Task: estimate the LDA (VWN) result for IrNiGe4 (space group P4/mmm).
Answer: density of states within about 0.2 eV of the Fermi energy 0.313 states/eV per atom

Task: estimate the r2SCAN result for BaPt (space group P63/mmc).
Answer: volume per atom 30.5 Å^3/atom
In the lab, it shows a volume of 30.01 Å³/atom (293 K, diffraction).

Task: estimate the r2SCAN shifted to the HSE06 gap result for Li2Ga3SbO8 (space group R-3m).
Answer: refractive index n (λ → ∞) 1.81, high-frequency dielectric constant 3.29, index of refraction n for 589 nm light 1.84, optical birefringence (λ → ∞) 0.028, birefringence Δn at 589 nm 0.030 and Abbe number (νd) 49

Q: What does HSE06 give for Ru2VSi (space group Fm-3m)?
A: The formation enthalpy is -0.90 eV/atom.